RhBr3 (rhodium bromide), atomically thin sheet
functional: DFT-r2SCAN
ionization potential: 6.4 eV

Ba2Pd5Au5 (No. 47)
functional: DFT-r2SCAN
Fermi-level density of states g(E_F) in the presence of SOC: 0.25 per eV per atom

BaNiGa3 (I4mm)
functional: DFT-r2SCAN
main component V_zz of the EFG tensor at Ba: 5.02 ×10²¹ V/m²
electric field gradient asymmetry η at the barium nucleus: 0.00
unsigned quadrupole coupling constant (QCC) of Ba: 28.6 MHz
position of the highest-frequency peak in the barium NQR spectrum: 14.3 MHz
main component V_zz of the EFG tensor at Ni: -0.60 ×10²¹ V/m²
electric field gradient asymmetry η at the nickel nucleus: 0.00

W3MoSe4S4 (No. 187)
functional: r2SCAN and r2SCAN+rVV10
remark: signs depend on the cell's orientation
electro-optic coefficient r22: -0.31 pm/V

KNa5(O2)3 (No. 38)
functional: DD-r2SCANH
lowest direct band-to-band transition energy minus band gap in DD-r2SCANH: 0.33 eV

MgFePd6 (No. 123), +2% equibiaxial strain in (001)
functional: PET-OMat-S (machine-learned potential)
E_strained − E_unstrained: 4.086 meV atom⁻¹
average in-plane normal stress (+ tensile, − compressive): 2.130 GPa

Ca3Ga2P4 (No. 15), gallium-site vacancy (VGa)
functional: DFT-HSE06
(−1/−3) level relative to the valence band maximum: 0.80 eV
(−1/−3) level's depth below the conduction band minimum: 0.88 eV

ordered Ga0.5Al1.5O3 (No. 2), magnesium at the gallium position (MgGa)
functional: r2SCAN with HSE06 band edges
remark: further charges may be stable
(0/−1) level relative to the valence band maximum: 1.69 eV
(0/−1) level's depth below the conduction band minimum: 4.08 eV

Ba3SrSb2O9 (No. 2), strontium antisite on the barium site (SrBa), 2i Wyckoff site with reduced coordinates (0.01, 1.0, 0.25)
functional: r2SCAN with HSE06 band edges
(0/−2) level relative to the valence band maximum: 4.44 eV
(0/−2) level's depth below the conduction band minimum: 0.68 eV

SrNi2Al9 (No. 191)
functional: DFT-r2SCAN
volume: 17 A^3/atom

BaPdSiGe2(100) surface (No. 107), 9.0 Å thick layer
functional: v2-sregTM
E_vac − E_F: 3.6 eV

Zr2PdPt (No. 31)
functional: DFT-r2SCAN
average QTAIM charge of Zr: 1.70 e
average QTAIM charge of Pd: -1.41 e
average QTAIM charge of Pt: -1.98 e

InBi (indium monobismuthide) (No. 187)
functional: WC
density of electronic states g(E) within roughly 0.2 eV on either side of the Fermi level: 0.546 states/eV per atom
avg. Fermi velocity v_F: 9.389 10⁵ m/s

MnZrSe3 (No. 12)
functional: DFT-r2SCAN
vibrational free energy at 50 K: 23 meV atom⁻¹
vibrational free energy at 100 K: 18 meV atom⁻¹
vibrational free energy at 200 K: -7 meV atom⁻¹
vibrational free energy at 298 K: -43 meV atom⁻¹
vibrational free energy at 600 K: -197 meV atom⁻¹
vibrational free energy at 1000 K: -461 meV atom⁻¹

Sr2Rh7P6(101) surface (No. 113)
functional: DFT-r2SCAN
surface formation energy: 1.3 J m⁻²

AgAu4Sn (No. 12)
functional: DFT-r2SCAN
CIELAB lightness: 89
redness (a*): -2
CIE 1976 b* coordinate: 7
CIELAB chroma C*: 7

Ag2O3 (silver sesquioxide) (No. 43), -2% equibiaxial strain in (100)
functional: DFT-r2SCAN
lowest Γ-point phonon frequency excluding acoustic modes (imaginary reported as negative): 108.3 cm^-1

MgHgGe2P4 (I-4)
functional: DFT-HSE06
theoretical band-gap energy: 1.8 eV

Sr2Pd2Ag (No. 71), +1.5% [010]/[100] shear strain
functional: HSE03
theoretical band-gap energy: 0.0 eV

Sc2RuAg (No. 123)
functional: DFT-r2SCAN
width of the hyperbolic region: 0.00 eV
interband ε_2 averaged over 800–2500 nm: 25

NaGdP2S6 (P-1)
functional: DFT-r2SCAN
ΔE_hull: 0.0 meV atom⁻¹
E_coh per atom: 4.04 eV per atom
theoretical density: 3.14 g/cm³

ordered W0.75Mo0.25 (No. 225)
functional: PBEsol with spin–orbit coupling
critical temperature T_c (Coulomb pseudopotential μ* = 0.10): 0.00 K
critical temperature T_c (Coulomb pseudopotential μ* = 0.16): 0.00 K

Sc8RhAu2 (No. 12)
functional: DFT-r2SCAN
spin contribution to the total magnetic moment with SOC: 0.97 μB per formula unit

Mn3Fe (No. 221)
functional: mBEEF
density of electronic states g(E) within roughly 0.2 eV on either side of the Fermi level: 1.348 states/eV per atom
avg. Fermi velocity v_F: 3.289 10⁵ m/s

YGa (No. 63)
functional: DFT-r2SCAN
root mean square Fermi velocity: 4.29 10⁵ m/s
plasma frequency along the a axis: 3.21 eV
Drude plasma frequency for E ∥ b: 2.63 eV
c-axis plasma frequency: 3.82 eV

rhombohedral lanthanum iron oxide, under uniaxial strain of -2% in the [0001] direction
functional: r2SCAN+rVV10
volume: 12 A^3/atom
measured: unstrained LaFeO3 (Pnma): volume = 12.11 Å³/atom (diffraction)

C14H12F4Br2N2 (No. 14)
functional: GW (G0W0@r2SCAN)
theoretical band-gap energy: 6.1 eV

NbO2 (niobium(IV) oxide) (No. 14)
functional: r2SCAN with spin–orbit coupling
remark: The undoped crystal's own electrons and holes change the coefficient by 10 μV/K or more up to 10¹⁹ per cm³ at 600 K and up to 10²⁰ at 900 K, and the second set's often at heavier doping and lower temperature too. Those values, of which some even have their sign reversed, hang on the gap, and on giving electrons and holes the same relaxation time. r2SCAN usually makes a gap too narrow. HSE06 gives these bands a gap of 1.16 eV
Seebeck coefficient S of the undoped material at 300 K along the principal axis of lowest conductivity: 109 μV K⁻¹
Seebeck coefficient S of the undoped material at 600 K along the principal axis of lowest conductivity: 29 μV K⁻¹
Seebeck coefficient S of the undoped material at 900 K along the principal axis of lowest conductivity: -23 μV K⁻¹

Mg2Si (dimagnesium silicide) (No. 62), under 12 GPa
functional: r2SCAN+rVV10
density of electronic states g(E) within roughly 0.4 eV on either side of the Fermi level: 0.150 states/eV per atom

Na5SrCl7 (No. 63)
functional: r2SCAN with spin–orbit coupling
spin-orbit-induced spin splitting in the valence band: 0.00 meV
k-linear spin-splitting coefficient of the valence band: 0.00 eV Å
spin-orbit-induced spin splitting in the conduction band: 0.00 meV
conduction-band spin-splitting constant α: 0.00 eV Å

Cu2CdSiSTe2Se (No. 8), +1.2% [100]/[010] shear strain
functional: DFT-HSE06
lowest Γ-point phonon frequency excluding acoustic modes (imaginary reported as negative): 45.49 cm^-1

CePaAsN2 (No. 107)
functional: DFT-r2SCAN
heat of formation: -1.8 eV per atom